Mg2NiCr3S8 (R-3m, rhombohedral), at T = 300 K by r2SCAN → heat-carrier mean free path (median) 53 nm, median phonon group velocity (heat-carrying modes) 3.4 km/s, median relaxation time of heat-carrying phonons 12 ps
Y3Rh2B2N3 (I4/mmm, tetragonal) by r2SCAN → enthalpy of formation -1.41 eV atom⁻¹
Ba2CoPaO6 (Fm-3m, cubic) by r2SCAN+U → barium 5p occupation number per atom 5.9, band center ε_5p − E_VBM of occupied Ba states -10.64 eV, cobalt 3d occupation number per atom 7.1, band center ε_3d − E_VBM of occupied Co states -1.74 eV, protactinium 6d occupation number per atom 1.9, band center ε_6d − E_VBM of occupied Pa states -2.96 eV
Nb4Cr2C3P3 (C2/c, monoclinic) by r2SCAN → calculated band gap E_g 0.00 eV
BaSrCa2Zn2Te6 (Amm2) by r2SCAN → hole effective mass (harmonic mean over directions) 0.411 mₑ, maximum zone-centre phonon frequency ω_max of the modelled cell 200.2 cm^-1, energy of mixing ΔE_mix (reference states: BaCaZnTe3 and SrCaZnTe3, both in space group Cmcm) 2.415 meV atom⁻¹
Y3PtGa3Si2 (P-62m, hexagonal) by r2SCAN → G-modulus 45.5 GPa, E-modulus 118 GPa, Poisson's ratio 0.29, theoretical density 6.96 g/cc, bulk modulus 94.4 GPa, A_U 2.1
glassy (TiO2)0.71(Ta2O5)0.183(BaO)0.107 by r2SCAN with HSE06's shift (remark: a learned potential made the glass) → calculated optical gap E_opt from Tauc extrapolation 4.222 eV, RI at 633 nm 2.231
BaCo(CO3)F2 (P6_3, hexagonal) by r2SCAN+U → absolute value of the nuclear quadrupole coupling constant of oxygen 7.10 MHz, O NQR frequency ν_NQR (highest line) 2.01 MHz
Hf2WO7 (P2_1, monoclinic) by r2SCAN+rVV10 → theoretical density 9.04 g/cc, energy relative to competing phases 148 meV atom⁻¹, cohesive energy per atom 7.27 eV atom⁻¹
BaSrSe2O8 (P-3m1, trigonal) by HSE06+BSE → lowest direct exciton binding energy 2.013 eV, index of refraction at 589 nm (excitons included) 1.698
CsCl-type HoMg(100)/orthorhombic GeAsSe(001) junction by r2SCAN+rVV10 (remark: this method failed a lab check: work of separation) → separation work 3.94 J m-2
HoPt (Cmcm, orthorhombic), (010) surface plane by r2SCAN → E_vac − E_F 3.09 eV
Zr4C3 (C2/m, monoclinic) by r2SCAN → phonon energy at which the cumulative resistivity at 77 K reaches 50% of its total 22 meV
Hf2NbGe6 (C222, orthorhombic) by r2SCAN → germanium 4p occupation number per atom 2.6, occupied Ge 4p band center relative to the Fermi level -3.45 eV
face-centered cubic Co, at T = 600 K by r2SCAN → heat-carrier mean free path (median) 11 nm, median phonon group velocity (heat-carrying modes) 2.8 km/s, median relaxation time of heat-carrying phonons 3.4 ps
Mg3MnO4 (I4/mmm, tetragonal) by r2SCAN+U → G-modulus 111 GPa, E-modulus 271 GPa
H-terminated diamond(100)/InP3 interface by r2SCAN with HSE06 band edges (remark: this method failed its lab check) → electron barrier height 4.93 eV, hole barrier height 0.36 eV
glassy In2O3–ZnO (83.5 mol% In2O3, 16.5 mol% ZnO) by r2SCAN+rVV10 (remark: a learned potential made the glass; this method failed its lab check; its conductivities tend to be low) → thermal conductivity at 300 K from Allen-Feldman theory 0.835 W m⁻¹ K⁻¹, heat diffusivity at 300 K 0.332 mm²/s
ZnGa4Sn (C2/m, monoclinic) by r2SCAN → average Bader volume of Zn 16.0 Å³, average Bader volume of Ga 19.4 Å³, average Bader volume of Sn 26.1 Å³
NaGaSn7 (P-43m, cubic) by r2SCAN+rVV10 → magnetic moment 0.00 μ_B/atom
Zr2BSe (R-3m, rhombohedral), spin-orbit: if heavy by isotropic Eliashberg theory in r2SCAN → isotropic Eliashberg T_c (r2SCAN, SOC-corrected where applicable) 0.2 K
SrTiN2 (P4/nmm, tetragonal), at T = 600 K by r2SCAN → upper cut-off frequency enclosing 50% of the integrated spectral thermal conductivity κ(ω) for 100 nm grains 113 cm^-1, upper cut-off frequency enclosing 90% of the integrated spectral thermal conductivity κ(ω) for 100 nm grains 534 cm^-1
LuMgGaO4 (R3m, rhombohedral) by r2SCAN → theoretical density 6.63 g/cc, energy relative to competing phases 40 meV atom⁻¹, cohesive energy per atom 5.85 eV atom⁻¹
SrBa2PbTe4 (P2/m, monoclinic) by r2SCAN → calculated band gap E_g 2.29 eV
Si(111)/Ti2Ga interface by r2SCAN with HSE06 band edges (remark: this method failed its lab check) → electron barrier height 0.37 eV, hole barrier height 0.75 eV
Y6WO12 (R-3, rhombohedral) by Boltzmann equation in r2SCAN → proportion of κ_L due to wave-like phonon tunnelling at 300 K (Boltzmann equation, r2SCAN) 11.86 %, highest-to-lowest directional ratio of lattice thermal conductivity κ_l at 300 K obtained by solving the BTE with r2SCAN force constants 1.33, lattice thermal conductivity along the least conductive direction at 300 K (r2SCAN) 4.06 W m⁻¹ K⁻¹, mean relative spectral width of the phonon modes at 300 K from Boltzmann transport theory at the r²SCAN level 2.47 %, average lattice thermal conductivity at 300 K from the Boltzmann transport equation with r2SCAN 4.51 W m⁻¹ K⁻¹
CsIrTeO6 (Imma, orthorhombic) by r2SCAN → cesium 5p occupation number per atom 6.0, band center ε_5p − E_VBM of occupied Cs states -6.69 eV, iridium 5d occupation number per atom 6.3, band center ε_5d − E_VBM of occupied Ir states -4.33 eV, tellurium 5s occupation number per atom 0.7, band center ε_5s − E_VBM of occupied Te states -10.77 eV
La2Co2Ni (C2/m, monoclinic) by r2SCAN → N(E_F) 0.65 per eV per atom
Ti3MoSe8 (P-3m1, trigonal) by HSE06 → calculated band gap E_g 0.00 eV
GaAl2As3 (Cc, monoclinic) by r2SCAN → volume per atom 22.9 Å^3/atom
YVO3 (Pnma, orthorhombic), (100) surface plane, terminated by 2 O over Y, from the bulk band edges by r2SCAN+U → VBM depth below vacuum 4.19 eV
TiNiSi (C2/m, monoclinic) by SevenNet-0 (machine-learned potential) → volume per atom 13.4 Å^3/atom; vs lab value: TiNiSi (Pnma): volume 13.19 Å³/atom (diffraction)